r²SCAN+U gives Sr2CuPtO6 (I4/m) a magnitude of e²qQ/h at the Cu site of 81.2 MHz and a highest pure quadrupole resonance frequency of copper of 40.6 MHz.

DFT-r2SCAN predicts that briartite (Cu2FeGeS4) has a magnitude of e²qQ/h at the S site of 20.5 MHz and a highest pure quadrupole resonance frequency of sulfur of 10.3 MHz.

DFT-r2SCAN predicts that RbK2(CO3)2 (R-3m, No. 166) has a magnitude of e²qQ/h at the O site of 5.77 MHz and a highest pure quadrupole resonance frequency of oxygen of 1.71 MHz.

DFT-r2SCAN gives CsSb2F7 (C2/c) a magnitude of e²qQ/h at the Sb site of 462 MHz and a highest pure quadrupole resonance frequency of antimony of 138 MHz.

r²SCAN+U gives Mg6ZnCoO8 (P4/mmm, No. 123) a magnitude of e²qQ/h at the Co site of 109 MHz and a highest pure quadrupole resonance frequency of cobalt of 23.3 MHz.

DFT-r2SCAN gives Pd3Cu2Zn (P4/mmm, No. 123) a magnitude of e²qQ/h at the Zn site of 1.56 MHz and a highest pure quadrupole resonance frequency of zinc of 0.467 MHz.

DFT-r2SCAN gives ScNb2Pt9 (P4/mmm) a magnitude of e²qQ/h at the Nb site of 13.2 MHz and a highest pure quadrupole resonance frequency of niobium of 2.20 MHz.

DFT-r2SCAN predicts that Ba2CoRhGa6 (R-3m, No. 166) has a magnitude of e²qQ/h at the Co site of 23.6 MHz, a highest pure quadrupole resonance frequency of cobalt of 5.04 MHz, a principal component of the electric field gradient at the rhodium site of 4.71 ×10²¹ V/m², a ηQ(Rh) of 0.03, a principal component of the electric field gradient at the gallium site of -11.5 ×10²¹ V/m² and a ηQ(Ga) of 0.23.

DFT-r2SCAN predicts that Sc2NiIr5B2 (P4/mbm) has a magnitude of e²qQ/h at the Ni site of 15.5 MHz, a highest pure quadrupole resonance frequency of nickel of 7.74 MHz, a principal component of the electric field gradient at the boron site of 0.34 ×10²¹ V/m², a magnitude of e²qQ/h at the B site of 0.334 MHz and a highest pure quadrupole resonance frequency of boron of 0.167 MHz.

DFT-r2SCAN predicts that NbMnB2 (Pnma) has a magnitude of e²qQ/h at the Mn site of 21.8 MHz and a highest pure quadrupole resonance frequency of manganese of 5.90 MHz.

DFT-r2SCAN gives Sr3Ni4Zn4 (I-43m, No. 217) a magnitude of e²qQ/h at the Ni site of 4.76 MHz, a highest pure quadrupole resonance frequency of nickel of 2.38 MHz, a principal component of the electric field gradient at the zinc site of -8.16 ×10²¹ V/m², a ηQ(Zn) of 0.00, a magnitude of e²qQ/h at the Zn site of 24.1 MHz and a highest pure quadrupole resonance frequency of zinc of 7.22 MHz.

r²SCAN+U predicts that MnNbO3F (P21/m, No. 11) has a magnitude of e²qQ/h at the Nb site of 46.0 MHz, a highest pure quadrupole resonance frequency of niobium of 7.56 MHz, a principal component of the electric field gradient at the fluorine site of -5.40 ×10²¹ V/m² and a ηQ(F) of 0.54.

DFT-r2SCAN predicts that Na2LuWO4(PO4) (Ibca, No. 73) has a magnitude of e²qQ/h at the Lu site of 634 MHz, a highest pure quadrupole resonance frequency of lutetium of 125 MHz, a principal component of the electric field gradient at the tungsten site of -10.1 ×10²¹ V/m², a ηQ(W) of 0.97, a principal component of the electric field gradient at the phosphorus site of 1.49 ×10²¹ V/m² and a ηQ(P) of 0.26.

DFT-r2SCAN gives TiPd9Zn2 (P4/mmm, No. 123) a magnitude of e²qQ/h at the Zn site of 1.06 MHz and a highest pure quadrupole resonance frequency of zinc of 0.318 MHz.

DFT-r2SCAN predicts that MgSO4 (I-4) has a magnitude of e²qQ/h at the S site of 0.476 MHz, a highest pure quadrupole resonance frequency of sulfur of 0.238 MHz, a principal component of the electric field gradient at the oxygen site of 14.1 ×10²¹ V/m², a ηQ(O) of 0.06, a magnitude of e²qQ/h at the O site of 8.72 MHz and a highest pure quadrupole resonance frequency of oxygen of 2.61 MHz. Experimentally, MgSO4 (Cmcm) has a quadrupole coupling of 2.14 MHz (for S, for ³³S, by solid-state NMR).

DFT-r2SCAN predicts that ZrZnSi (Pnma) has a magnitude of e²qQ/h at the Zn site of 8.27 MHz, a highest pure quadrupole resonance frequency of zinc of 2.44 MHz, a principal component of the electric field gradient at the silicon site of 3.32 ×10²¹ V/m² and a ηQ(Si) of 0.05.

DFT-r2SCAN predicts that Hf2NbFe (P4/mmm, No. 123) has a magnitude of e²qQ/h at the Nb site of 1.13 MHz, a highest pure quadrupole resonance frequency of niobium of 0.189 MHz and a principal component of the electric field gradient at the iron site of 0.03 ×10²¹ V/m².

DFT-r2SCAN gives Y3MnGa3Ge2 (P-62m, No. 189) a magnitude of e²qQ/h at the Ge site of 53.9 MHz and a highest pure quadrupole resonance frequency of germanium of 8.99 MHz.

r²SCAN+rVV10 predicts that GaNH2 (P3m1, No. 156) has a magnitude of e²qQ/h at the N site of 1.32 MHz and a highest pure quadrupole resonance frequency of nitrogen of 0.987 MHz.

DFT-r2SCAN predicts that Cs3BiSb2O6 (P-3m1, No. 164) has a magnitude of e²qQ/h at the Sb site of 371 MHz, a highest pure quadrupole resonance frequency of antimony of 111 MHz, a principal component of the electric field gradient at the oxygen site of 10.4 ×10²¹ V/m², a ηQ(O) of 0.01, a magnitude of e²qQ/h at the O site of 6.44 MHz and a highest pure quadrupole resonance frequency of oxygen of 1.93 MHz.

DFT-r2SCAN gives Ba2Sr(BO3)2 (C2/m, No. 12) a magnitude of e²qQ/h at the Sr site of 47.3 MHz, a highest pure quadrupole resonance frequency of strontium of 7.76 MHz, a principal component of the electric field gradient at the boron site of 2.66 ×10²¹ V/m², a ηQ(B) of 0.08, a magnitude of e²qQ/h at the B site of 2.61 MHz and a highest pure quadrupole resonance frequency of boron of 1.31 MHz.

DFT-r2SCAN predicts that CaHgTi2O6 (C2/c) has a magnitude of e²qQ/h at the Ti site of 12.2 MHz and a highest pure quadrupole resonance frequency of titanium of 2.46 MHz.

r²SCAN+U predicts that NaSr2PuO6 (P21/c, No. 14) has a magnitude of e²qQ/h at the Sr site of 34.2 MHz and a highest pure quadrupole resonance frequency of strontium of 5.61 MHz.

DFT-r2SCAN predicts that CaZnOSe (Cmc21, No. 36) has a magnitude of e²qQ/h at the Zn site of 20.1 MHz, a highest pure quadrupole resonance frequency of zinc of 5.82 MHz, a principal component of the electric field gradient at the oxygen site of 5.66 ×10²¹ V/m², a ηQ(O) of 0.68, a magnitude of e²qQ/h at the O site of 3.50 MHz and a highest pure quadrupole resonance frequency of oxygen of 0.977 MHz.